First-principles data

With LDA (VWN), we obtain for orthorhombic VWC (vanadium tungsten carbide) [Pmn21] a DOS within ~0.2 eV of EF of 0.513 states/eV per atom.

With PBEsol, we obtain for Ag3Cu3Sn2 [P-6m2] a DOS within ~0.2 eV of EF of 0.263 states/eV per atom, a Voigt–Reuss–Hill shear modulus of 34.86 GPa, an E_Hill of 94.71 GPa, an elastic modulus C11 of 146.5 GPa, an elastic modulus C12 of 92.57 GPa and an elastic modulus C13 of 89.34 GPa.

Calculations on D022 TiAl3 [I4/mmm] (+2% uniaxial strain along [110], other dimensions held) with PBE yield a DOS within ~0.2 eV of EF of 0.472 states/eV per atom, an average Fermi velocity of 4.376 10⁵ m/s, an energy difference ΔE with respect to the unstrained lattice of 4.555 meV per atom and an axial stress under uniaxial loading (tensile positive) of 4.866 GPa.

With r2SCAN, we obtain for trigonal GaBP2 [P-3m1] a DOS within ~0.2 eV of EF of 0.283 states/eV per atom.

Calculations on tetragonal LaRu2P2 (lanthanum ruthenium phosphide) [I4/mmm] with r2SCAN yield a DOS within ~0.2 eV of EF of 0.514 states/eV per atom, an isotropically averaged Drude plasma energy of 4.358 eV, an intraband plasma energy for polarisation parallel to the basal plane of 3.892 eV, a ħω_p,c of 5.166 eV, a direction-averaged ρλ of 13.86 10⁻¹⁶ Ω m² and a ρ0λ within the basal plane of 18.64 10⁻¹⁶ Ω m².

Calculations on MoTaW2N4 [P2/m] (at 2.5 GPa) with r2SCAN yield a DOS within ~0.2 eV of EF of 0.462 states/eV per atom.

Calculations on orthorhombic intermetallic PtCuAl [Imm2] with PBEsol yield a DOS within ~0.2 eV of EF of 0.288 states/eV per atom, an average Fermi velocity of 9.231 10⁵ m/s, a Voigt–Reuss–Hill shear modulus of 65.79 GPa, an E_Hill of 176.7 GPa, a ν_VRH of 0.343 and a speed of sound (longitudinal, polycrystalline) of 4.829 km/s.

Calculations on tetragonal TiMoC (titanium molybdenum carbide) [I41md] with PBEsol yield a DOS within ~0.2 eV of EF of 0.680 states/eV per atom, a Voigt–Reuss–Hill shear modulus of 83.20 GPa, an E_Hill of 220.5 GPa, an elastic modulus C11 of 458.3 GPa, an elastic modulus C12 of 142.4 GPa and an elastic modulus C13 of 112.7 GPa.

With PBEsol, we obtain for white tin (Sn) (-2.4% biaxial strain in the (001) plane) a DOS within ~0.2 eV of EF of 0.442 states/eV per atom, an average Fermi velocity of 12.96 10⁵ m/s, an isotropically averaged Drude plasma energy of 9.081 eV, an intraband plasma energy for polarisation parallel to the basal plane of 9.357 eV, a ħω_p,c of 8.502 eV and a direction-averaged ρλ of 8.482 10⁻¹⁶ Ω m².

Calculations on tetragonal Ti2VCN2 [I4mm] with PBE+rVV10L yield a DOS within ~0.2 eV of EF of 0.459 states/eV per atom.

Calculations on orthorhombic intermetallic Fe2Co3Ni3 [Pmmm] (+1.5% biaxial strain in the (001) plane) with PBE yield a DOS within ~0.2 eV of EF of 0.824 states/eV per atom, a spin polarisation in the vicinity of the Fermi level of -57.19 % and a largest local spin magnetic moment μ_spin of 2.684 μ_B.

Calculations on CaF2-type NiSi2 (-2.25% uniaxial strain along [001], other dimensions held) with PBEsol yield a DOS within ~0.2 eV of EF of 0.292 states/eV per atom, an average Fermi velocity of 6.381 10⁵ m/s, an isotropically averaged Drude plasma energy of 5.417 eV, an intraband plasma energy for polarisation parallel to the basal plane of 5.516 eV, a ħω_p,c of 5.212 eV and a direction-averaged ρλ of 13.32 10⁻¹⁶ Ω m². In the lab, unstrained NiSi2 (Fm-3m) shows a plasma energy of 4.6 eV (Drude fit to optical constants). In the lab, unstrained NiSi2 (Fm-3m) shows a plasma energy of 4.6 eV.

Calculations on hexagonal intermetallic PbHg2 [P6/mmm] with PBEsol yield a DOS within ~0.2 eV of EF of 0.344 states/eV per atom, an average Fermi velocity of 10.95 10⁵ m/s, a Voigt–Reuss–Hill shear modulus of 6.23 GPa, an E_Hill of 17.99 GPa, an elastic modulus C11 of 67.43 GPa and an elastic modulus C12 of 61.34 GPa.

With PBEsol, we obtain for Heusler ScNi2Sn [Fm-3m] a DOS within ~0.2 eV of EF of 0.636 states/eV per atom and an average Fermi velocity of 3.767 10⁵ m/s.

With AM05, we obtain for Ti2AlN MAX phase a DOS within ~0.2 eV of EF of 0.465 states/eV per atom.

With rev-vdW-DF2, we obtain for cubic ReO3 (at 20 GPa) (remark: doubtful) a DOS within ~0.2 eV of EF of 0.209 states/eV per atom.